Calculated properties

RhIr2Te6 [P-1] by r2SCAN meta-GGA → density 9.11 g/cm³, energy above competing phases 38 meV/atom, cohesive energy 4.05 eV/atom, states at Fermi level 0.21 per eV per atom
In2ScN3 [P-3m1] by DFT (PBE) → bulk modulus 173 GPa
rock-salt NaBr [Fm-3m, #225], under 4 GPa pressure by DFT (PBEsol) → mean electron effective mass 0.29 m_e
orthorhombic V6Si5 [Ibam, #72] by r2SCAN meta-GGA → volume 12.9 Å³/atom; vs measured: volume 13.22 Å³/atom (diffraction)
rhombohedral ReTiBa2O6 [R-3m, #166] by r²SCAN+U → energy above competing phases 9 meV/atom
monoclinic BiKF4 [P21, #4] by DD-r²SCANH with spin-orbit coupling → excess of the least direct gap over the band gap by DD-r2SCANH 0.31 eV
GaF3 [Fd-3m] by r2SCAN meta-GGA → net magnetic moment 0.00 μB/atom
orthorhombic CdIBr [Pmc21, #26] by HSE06+D3 → volume 35.9 Å³/atom
trigonal In3NPAs [P3m1, #156] by DFT-LDA → volume 22.3 Å³/atom
monoclinic Ni6ScC2TeS [Pm, #6] by DFT (PBE) → density of states within about 0.4 eV of the Fermi level 0.539 states/eV per atom
AgPb4Te4I [I4/m] by HSE06 hybrid DFT → theoretical band gap 1.24 eV
tetragonal TlNa7Se2 [I4/mmm, #139] by r²SCAN+rVV10 → width of the clear window above the lowest plasmon 0.39 eV, width of the hyperbolic range of photon energy 1.17 eV, chroma C* 9, lightness L* 64, redness a* -9, yellowness b* 0.00